Computed values

Cd2OSe (space group I-42d), In_Cd by HSE06 (remark: further charges may be stable) → (+/0) thermodynamic transition level above the valence band edge 0.84 eV, (+/0) thermodynamic transition level below the conduction band edge 0.00 eV
NbNiRhPt (space group I-4m2) by r2SCAN → shear modulus of elasticity 108 GPa, E 284 GPa, Poisson's ratio 0.32, mass density 13.1 g/cc, bulk modulus B 257 GPa, Ranganathan–Ostoja-Starzewski anisotropy index 0.68
monoclinic ZrSe3(001) on top of cubic RuSi(110) by r2SCAN+rVV10 with HSE06 band edges → band offset VBM(ZrSe3) − VBM(RuSi) -0.44 eV, band offset CBM(ZrSe3) − CBM(RuSi) -0.19 eV
Ba3Ru2TaO9 (space group P63/mmc) by r2SCAN → barium 5d density of states at the Fermi energy per eV per barium atom 0.040, ruthenium 4d density of states at the Fermi energy per eV per ruthenium atom 1.06, tantalum 5d density of states at the Fermi energy per eV per tantalum atom 0.040, oxygen 2p density of states at the Fermi energy per eV per oxygen atom 0.13
Sr2OsH6 (space group Fm-3m) by r2SCAN → average net Bader charge per Sr atom 1.51 e, average net Bader charge per Os atom -0.01 e, average net Bader charge per H atom -0.50 e
Al2GeO4(OH)2 (space group C2/c) by GW (G0W0 from r2SCAN) → theoretical Eg^dir 7.82 eV, quasiparticle renormalization factor Z at the VBM 0.80, renormalisation factor Z at the conduction-band minimum 0.85, theoretical band gap with SOC 7.82 eV, theoretical minimum direct band gap with spin-orbit coupling 7.82 eV
TaIrCu4 (space group F-43m) by optB86b-vdW → heat of formation -0.1 eV/atom
HfPdGa2 (space group Pnma), (100) surface plane, 6.5 Å film by r2SCAN → average nearest-neighbor distance ⟨dNN⟩ 2.574 angstrom, film thickness (nucleus to nucleus) 5.571 angstrom, shortest interatomic distance 2.489 angstrom
LaYCo2Ge2C (space group Cm) by r2SCAN → lanthanum electric field gradient (Vzz) -4.31 ×10²¹ V/m², EFG asymmetry parameter η at the La site 0.56, La quadrupolar coupling constant CQ (absolute value) 21.5 MHz, highest zero-field quadrupole resonance frequency of the La nuclei 4.46 MHz, yttrium electric field gradient (Vzz) -3.52 ×10²¹ V/m², EFG asymmetry parameter η at the Y site 0.45
In2SnO5 (space group Cmcm) by r2SCAN+rVV10 (remark: doubtful) → harmonic mean of the directional hole effective masses 1.142 m_0
trirubidium heptaphosphide (space group P-3) by HSE06 → theoretical Eg^dir 2.94 eV
AlSiS (space group R-3m) by r2SCAN → E_surf for the lowest-energy termination of the most easily formed face 0.03 J m⁻²
CsHSe (space group Ama2) by r2SCAN (remark: without LO-TO splitting) → top zone-centre optical mode 2358 1/cm
Ca2AgSbO6 (space group P21/m) by r2SCAN → high-frequency relative permittivity 6.42, ionic dielectric constant ε_ion 8.30, RI 2.53, birefringence 0.875, sub-bandgap reflectance 0.188, high-frequency polarizability α∞ 19.6 Å³ per formula unit
potassium metaantimonate (space group R-3) by HSE06 → volume 15 A^3/atom; vs lab value: volume 15.11 Å³/atom (diffraction)
CoIn2Te4 (space group I-42m) by r2SCAN+rVV10 → highest spin moment in any atom-centred sphere 2.30 μB